First-principles data

- monoclinic barium calcium silver arsenide BaCaAg₂As₂ (space group #12): HISS+SOC average volume per atom 24.9 Å³ per atom
- rhombohedral intermetallic Zn₃AlGa₄ (space group #166): DFT-HSE06 average volume per atom 17.2 Å³ per atom
- M-type lutetium tantalate (space group #15), +1% isotropic strain within the (100) plane: DFT-HSE06 average volume per atom 12.1 Å³ per atom [expt.: unstrained LuTaO4 (P2/c): volume 11.92 Å³/atom (diffraction)]
- cubic intermetallic HfZrFeRu (space group #216): DFT-r2SCAN average volume per atom 16.5 Å³ per atom